Task: estimate the PBEsol result for Ta4Ir5Sb5 (I-4).
Answer: conduction-band effective mass 0.57 m_e

Task: estimate the r2SCAN result for rock salt silver bromide (Fm3̄m, no. 225).
Answer: conduction-band effective mass 0.22 m_e
When it is measured, the electron mass is 0.282 mₑ (a polaron mass, not the bare band mass, by cyclotron resonance).

Q: What does r2SCAN+U give for MnFe2(PO4)3 (C2/c)?
A: The conduction-band effective mass is 17.00 m_e.

Q: What does r2SCAN+U+rVV10 give for Mn5FeO12 (C2/m)?
A: The conduction-band effective mass is 1.60 m_e.

Task: estimate the r2SCAN+rVV10 result for formicaite (calcium formate).
Answer: conduction-band effective mass 3.30 m_e

Q: What does r2SCAN give for LiBSe₂ (I4̄2d, no. 122)?
A: The conduction-band effective mass is 0.40 m_e.

Task: estimate the PBEsol result for PbB₂Se₂S₂ (C2, no. 5) (remark: doubtful).
Answer: conduction-band effective mass 0.37 m_e

Task: estimate the r2SCAN+rVV10 result for C₂₂H₁₅ClN₂ (P1̄, no. 2).
Answer: conduction-band effective mass 13.00 m_e

Q: What does HSE06 with spin-orbit coupling where it matters, over all directions give for Zn₃Al₂Te₆ (R3, no. 146)?
A: The conduction-band effective mass is 0.37 m_e.

Task: estimate the r2SCAN+rVV10 result for RbLiSe (P4/nmm).
Answer: conduction-band effective mass 0.29 m_e

Q: What does GLLB-SC give for PbIn2SnO6 (R-3) (at 1.5 GPa)?
A: The conduction-band effective mass is 0.34 m_e.

Task: estimate the r2SCAN result for RbBa₂RuO₅ (Immm, no. 71).
Answer: conduction-band effective mass 4.30 m_e

Task: estimate the r2SCAN+rVV10 result for C₂₈H₁₆N₁₀NiS₄ (I4̄, no. 82).
Answer: conduction-band effective mass 2.50 m_e

Task: estimate the SCAN result for BeGePSb (Cc, no. 9).
Answer: conduction-band effective mass 0.30 m_e

Task: estimate the r2SCAN+U result for K3AgCo2F9 (C2/m).
Answer: conduction-band effective mass 1.20 m_e

Task: estimate the r2SCAN+D3(BJ) result for a sheet of W3Mo2S6Se4 (Cm) (1 layer).
Answer: conduction-band effective mass 0.39 m_e

Task: estimate the r2SCAN result for HfO(SO4) (C2/c).
Answer: conduction-band effective mass 2.40 m_e

Task: estimate the r2SCAN result for KBa3BiO6 (R-3c).
Answer: conduction-band effective mass 0.60 m_e

Q: What does r2SCAN give for BaZrN₂ (I4̄2d, no. 122)?
A: The conduction-band effective mass is 1.30 m_e.

Task: estimate the r2SCAN+rVV10 result for Bi₄MnSe₇ (Cm, no. 8).
Answer: conduction-band effective mass 0.23 m_e

Q: What does r2SCAN give for Pb₃Zn₃(TeO₆)(PO₄)₂ (P321, no. 150)?
A: The conduction-band effective mass is 0.53 m_e.

Task: estimate the r2SCAN result for Cd₂GeO₄ (cadmium orthogermanate) (Fddd, no. 70).
Answer: conduction-band effective mass 0.25 m_e
In experiments on Cd2GeO4 (amorphous), the electron mass is 0.33 m_e.

Q: What does GAM give for Pb2AlTaO6 (Fm-3m)?
A: The conduction-band effective mass is 0.29 m_e.

Q: What does mBJ give for Pb₃MgS₄ (Cmmm, no. 65) (remark: doubtful)?
A: The conduction-band effective mass is 0.30 m_e.